Computed values

4H-SiC covered by a-BYO3 by r2SCAN with hybrid band edges (remark: a learned potential made the glass; this method failed a lab check: barrier for electrons) -> conduction-band offset ΔEc (barrier for electrons) 1.45 eV
YCu4Au8 (I4/mmm, no. 139) by r²SCAN -> ρ × λ (worst axis) 17.9 ×10⁻¹⁶ Ω m²
L12 TiIr3 (Pm-3m, no. 221), point defect Nb(Ti), 1-in-8 replacement by HSE06 -> D(E) averaged from about 0.4 eV below to about 0.4 eV above EF 0.486 states/eV per atom
orthorhombic tridymite (silicon(IV) oxide) (C222_1, no. 20), [001] axis strained uniaxially by -3% by HSE06 -> unit cell dimension a 4.969 Å, cell parameter along the b axis 8.929 Å, c 8.097 Å, ρ_calc 2.222 g/cm3, mean distance to the closest neighbouring atom 1.604 Å, shortest bond length from O to its first coordination sphere 1.597 Å; vs experimental value: SiO2 (C2221): a = 5.034, b = 8.755, c = 8.212 Å (diffraction, on the paper's own axes); unstrained SiO2 (α-tridymite, C2221): density 2.26 g/cm³ (natural mineral)